Computed values

YAgCr2O8 (space group I-4) / r2SCAN shifted to the HSE06 gap / refractive index perpendicular to the c axis at 589 nm: 2.76 / RI at 589 nm (along c): 2.59
MoTeO6 (space group R-3), Te vacancy / r2SCAN with HSE06 band edges (remark: further charges may be stable) / N_unpaired (q = +2): 0.00 / N_unpaired (q = 0): 0.00 / N_unpaired (q = -2): 2 / N_unpaired (q = -6): 0.00
ZnGa2ZrN4 (space group P3m1, trigonal), temperature: 300 / Boltzmann equation in the hybrid HSE06 / HSE06 lattice thermal conductivity κ_lat at room temperature, averaged over x, y and z: 21.2 W/(m K) / smallest eigenvalue of κ_lat (HSE06, phonon BTE, T = 300 K): 14.27 W/(m K) / lattice thermal conductivity anisotropy ratio κ_max/κ_min at room temperature (BTE, HSE06): 1.73 / mode-averaged relative phonon linewidth ⟨Γ/ω⟩ (HSE06 + BTE, 300 K): 1.37 % / relative coherence contribution to the lattice thermal conductivity at room temperature (BTE, HSE06): 0.82 %
Ni4P3S5 (space group R3, rhombohedral) / DFT (r2SCAN) (remark: metallic, and in good metals electrons carry most of the heat) / K/G: 1.58 / longitudinal sound velocity: 6.52 km/s / transverse speed of sound: 3.82 km/s / Debye velocity: 4.23 km/s / Debye temperature: 517 K / lower limit of lattice thermal conductivity: 1.3 W/(m K)
CaMgF4 (space group C2/c) / DFT (r2SCAN) / linear pressure coefficient of Eg: 61.1 meV/GPa / theoretical volumetric deformation potential of the energy gap: -5.16 eV / theoretical aV (lowest direct gap): -5.25 eV / bulk modulus under hydrostatic loading: 84.4 GPa
BaAl2TeO6 (space group C2/c, monoclinic) / DFT (r2SCAN) / per-atom electron population of the occupied Te(5p) states: 1.8 / tellurium 5p band centre (filled states only, valence band top at zero): -4.78 eV / per-atom electron population of the occupied O(2p) states: 5.2 / oxygen 2p band centre (filled states only, valence band top at zero): -2.70 eV
Ni2P (space group Fm-3m, cubic) / DFT (r2SCAN) / incompressibility: 198 GPa
C6H9N3S2 (space group P2_1, monoclinic), +2.4% biaxial strain in the (001) plane / rVV10 / conduction-band effective mass: 2.13 m0
Fm-3m ZrN(100) on P63/mmc Na3Sb(0001) / r2SCAN+rVV10 / shortest interatomic distance across the interface: 2.39 Å / interface dipole potential step ΔV: 0.43 eV
KBaNbMoO6 (space group Fddd, orthorhombic) / DFT (r2SCAN) / density: 5.87 g/cm³ / formation energy with respect to competing phases: 0 meV/atom / E_coh per atom: 5.92 eV per atom / total DOS at the Fermi energy: 0.11 per eV per atom
6H-perovskite Ba3TmRu2O9 / DFT (r2SCAN) / V/N: 14.3 Å³ per atom; vs experiment: volume = 14.37 Å³/atom (diffraction)
BaZnMn2F8 (space group P2/m, monoclinic) / r2SCAN+U / density-of-states mass of conduction electrons: 0.53 m0 / electron effective density of states (Nc) at room temperature: 9.6e+18 cm⁻³ / ΔE to next CB (same spin): 1.82 eV / effective mass of a hole (m*h): 4.7 m0 / m*_DOS,h: 12 m0 / effective DOS Nv (T = 300 K): 1e+21 cm⁻³
BaLu2O4 (space group Cmcm, orthorhombic), at 300 K / DFT (r2SCAN) / wavenumber below which vibrational modes carry 50% of the heat current: 68 cm^-1 / wavenumber below which vibrational modes carry 90% of the heat current: 147 cm^-1
Ho2InGe2 (space group P4/mbm, tetragonal) / DFT (r2SCAN) / ε′(633 nm): -1.5 / imaginary dielectric function ε2(633 nm): 28
Sc4Rh2Ag (space group R-3m, rhombohedral) / DFT (r2SCAN) / reflectivity for light of wavelength 450 nm: 37 % / reflectivity for light of wavelength 550 nm: 41 % / reflectivity for light of wavelength 633 nm: 53 % / reflectivity for light of wavelength 650 nm: 55 %
Ga2Te5 (space group I4/m, tetragonal), +3% uniaxial strain along [100] / GW (G0W0 from HSE06) / theoretical electronic band gap: 1.93 eV; vs experiment: Ga2Te5 (I4/m): smallest direct gap = 1.36 eV (film, optical absorption corrected for scattering)
Ga7BAs4Sb4 (space group P1), neutral As-on-Sb antisite (site 2 of 4), 32-atom cell, from the pure elements / optB88-vdW (remark: doubtful: it includes the strain energy of another functional's geometry) / defect formation energy: -0.51 eV
ScMgPt2Ga4 (space group Amm2, orthorhombic) / DFT (r2SCAN) / V/N: 16.9 Å³ per atom
LaNb2N3 (space group Immm, orthorhombic) / DFT (r2SCAN) / mean interband ε″ (800–2500 nm): 23
Ba3Zn8Al3 (space group Immm) / DFT (r2SCAN) / resistivity–mean free path product along the worst axis: 34.2 ×10⁻¹⁶ Ω m²
Cu2ZnSnSeS3 (space group P1, triclinic) / HSE06+SOC / Seebeck coefficient along the maximum-conductivity direction at zero doping and T = 600 K: -444 uV/K / Seebeck coefficient along the maximum-conductivity direction at zero doping and T = 900 K: -291 uV/K / thermopower S at 600 K (undoped, direction of second-highest electrical conductivity): -667 uV/K / thermopower S at 900 K (undoped, direction of second-highest electrical conductivity): -396 uV/K / intrinsic S at T = 600 K along the principal axis with the smallest σ: -621 uV/K / intrinsic S at T = 900 K along the principal axis with the smallest σ: -346 uV/K
NaBaBi (space group P4/nmm, tetragonal) / DFT (r2SCAN) / conduction-band effective mass: 0.31 m0
Pd4Ag3Bi2 (space group P-3m1, trigonal) / DFT (r2SCAN) / density of states at the Fermi energy including spin-orbit interaction: 0.36 per eV per atom
Ta7In (space group Cmmm, orthorhombic) / DFT (r2SCAN) / V/N: 18.4 Å³ per atom
LiSrB9O15 (space group R3c) / DFT (r2SCAN) / E_form: -2.69 eV per atom
ordered Ga0.75Al0.25P (space group P-43m, cubic), vacant Al site (Va_Al) / hybrid DFT (HSE06) / (+3/+1) defect level above the top of the valence band: 0.59 eV / (+3/+1) defect level below the bottom of the conduction band: 1.70 eV / (+1/-2) defect level above the top of the valence band: 1.16 eV / (+1/-2) defect level below the bottom of the conduction band: 1.13 eV / (-2/-3) defect level above the top of the valence band: 1.36 eV / (-2/-3) defect level below the bottom of the conduction band: 0.93 eV
tetragonal Nb5Se4(100)/cubic ZnSe(110) / r2SCAN+rVV10 (remark: this method failed a lab check: work of separation) / work of separation (WoS): 0.195 J m⁻²
Ba2Cu3F12 (space group P-1, triclinic) / DFT (r2SCAN) / E_form: -2.67 eV per atom
glassy Hf18.18N18.18O45.45Si18.18 / hybrid DFT (HSE06) (remark: a learned potential made the glass) / theoretical gap including band-tail states: 4.39 eV
ZrFe4Ni (space group F-43m, cubic) / DFT (r2SCAN) / unscreened free-carrier plasma energy ħω_p: 3.06 eV / lowest plasmon frequency: 10.60 eV / plasmonic FOM (−Re ε/Im ε) at 633 nm: 0.30 / solar absorptance αs (opaque): 38 % / visible light transmission (VLT) through a 10 nm film: 19 % / mean interband ε″ (800–2500 nm): 48
Ba2PtZrO6 (space group Fm-3m, cubic), hole transport / HSE06+SOC / Seebeck coefficient α for a doping density of 1e+18/cm³ at 900 K: 811 uV/K / Seebeck coefficient α for a doping density of 1e+19/cm³ at 900 K: 613 uV/K / Seebeck coefficient α for a doping density of 1e+20/cm³ at 900 K: 414 uV/K / Seebeck coefficient α for a doping density of 1e+21/cm³ at 900 K: 217 uV/K
4H-SiC, O–O defect pair (O_i–O_i) / DFT (r2SCAN) (remark: O_i–O_i(+2) can rearrange into a lower defect) / metastable (+2/+1) defect level above the top of the valence band: 0.19 eV